- ordered Sn0.875Ge0.125O2 (Immm), antisite germanium on the tin sublattice, site 2a at 0 0 0, in the growth that favours it most: r²SCAN with HSE06 band edges formation energy (EF = Eg/2) 0.18 eV
- BaSr3Si2 (Pmc21), at 300 K: r²SCAN phonon frequency below which 50% of the heat is carried for a grain size of 100 nm 41 1/cm, phonon frequency below which 90% of the heat is carried for a grain size of 100 nm 121 1/cm
- rock-salt ScO(100) surface: r²SCAN (remark: on (100), with the saddle 0.56 eV below the gas) r2SCAN activation energy for NH3 dissociation from the gas phase 0.00 eV
- PbMoO4 (P21/c): r²SCAN+U volume per atom 14.0 A^3/atom [expt.: PbMoO4 (I41/a): volume = 14.88 Å³/atom (diffraction)]
- ScMg3Ag2 (Pmc2_1): r²SCAN bulk modulus B0 59 GPa
- Ta2GeC (R3m): PBEsol computed E_gap 0.00 eV
- CaO(100)/ScAlN2(110) [wurtzite (10-10)] stack, coincidence cell 2: r²SCAN+rVV10 work of separation 1.36 J m-2, shortest distance across the interface 1.93 Å, dipole potential step across the interface -1.56 eV
- La4TiO4Se4 (C2/m): r²SCAN shear modulus μ 36.8 GPa, elastic modulus 93.9 GPa, Poisson ratio (ν) 0.27, volumetric mass density 5.68 g/cm3, bulk modulus −V(∂P/∂V) 68.2 GPa, elastic anisotropy index Aᵁ 0.39
- MgIr2Ge2 (P4/nmm): r²SCAN Bader partial charge averaged over Mg sites 1.65 e, Bader partial charge averaged over Ir sites -1.23 e, Bader partial charge averaged over Ge sites 0.40 e
- BaSnTeO6 (P-31c), positive charge carriers (holes): HSE06 + spin-orbit coupling (remark: The holes are so heavy that they may hop rather than move in bands, which the calculation assumes) Seebeck coefficient (1e+18 cm⁻³ doping, 300 K) 790 uV/K, Seebeck coefficient (1e+19 cm⁻³ doping, 300 K) 592 uV/K, Seebeck coefficient (1e+20 cm⁻³ doping, 300 K) 394 uV/K, Seebeck coefficient (1e+21 cm⁻³ doping, 300 K) 197 uV/K
- Na2MgSe2 (Ibam): r²SCAN+rVV10 shear modulus μ 12.3 GPa, elastic modulus 32.3 GPa, Poisson ratio (ν) 0.31, volumetric mass density 3.04 g/cm3, bulk modulus −V(∂P/∂V) 28.0 GPa, elastic anisotropy index Aᵁ 0.25
- Cs2H6TeO6Cl2 (P2_1/c), n-type carriers: HSE06 + spin-orbit coupling Seebeck coefficient (1e+18 cm⁻³ doping, 300 K) -456 uV/K, Seebeck coefficient (1e+19 cm⁻³ doping, 300 K) -263 uV/K, Seebeck coefficient (1e+20 cm⁻³ doping, 300 K) -101 uV/K
- La3Ta2N5Se2 (I4/mmm): HSE06 + spin-orbit coupling intrinsic thermopower at 600 K -292 uV/K, intrinsic thermopower at 900 K -210 uV/K
- YPO4(100)/cubic HfO2(111) stack: r²SCAN+rVV10 work of separation 1.48 J m-2, shortest distance across the interface 2.12 Å, dipole potential step across the interface 0.324 eV
- Hg2PdF6 (P4_2/mnm): r²SCAN minimum Pd–F interatomic distance 2.16 Å, minimum Hg–F interatomic distance 2.27 Å
- AgIrCl2F4 (C2/m): r²SCAN root-mean-square displacement of chlorine atoms along a at 298 K 0.124 Å, rms displacement of Cl along the b axis at 298 K 0.159 Å, rms vibrational amplitude of chlorine in the c direction at 298 K 0.152 Å, root-mean-square displacement of fluorine atoms along a at 298 K 0.158 Å, rms displacement of F along the b axis at 298 K 0.181 Å, rms vibrational amplitude of fluorine in the c direction at 298 K 0.181 Å
- Mg2(SeO3)F2 (Pnma), F vacancy, in the growth that favours it most: r²SCAN with HSE06 band edges (remark: further charges may be stable) defect formation energy at the valence band maximum (q = +1) -1.43 eV, defect formation energy at the valence band maximum (q = 0) 3.54 eV, defect formation energy at the valence band maximum (q = -1) 8.71 eV
- NaHg7 (Fm-3m): r²SCAN with the coupling to phonons electronic specific heat coefficient γ calculated with r2SCAN 8.22 mJ/(mol K²)
- Li2YbTa2O7 (I4/mmm): r²SCAN E_above_hull 39 meV per atom, cohesive energy 6.42 eV per atom, volumetric mass density 7.83 g/cm3, E_form (SOC) -3.001 eV per atom
- Tl6WCl12 (R-3): r²SCAN+rVV10 Bader partial charge averaged over Tl sites 0.76 e, Bader partial charge averaged over W sites 2.36 e, Bader partial charge averaged over Cl sites -0.57 e
- TiIrO4 (Cmmm): r²SCAN (remark: metallic, and in good metals electrons carry most of the heat) B/G ratio 2.50, longitudinal sound velocity vL 7.13 km/s, transverse speed of sound 3.64 km/s, mean sound speed 4.08 km/s, T_Debye 553 K, κph,min 1.7 W m-1 K-1
- Fe2Co3Pt3 (Pmmm), substitutional aluminum impurity at the iron site, 1 in 8: PBEsol substitution energy E_sub -1.44 eV
- SrLaCuN2 (I4_1/amd): r²SCAN volume per atom 17.8 A^3/atom
- Mn6In2O9 (P-31m): r²SCAN+U volume per atom 11.8 A^3/atom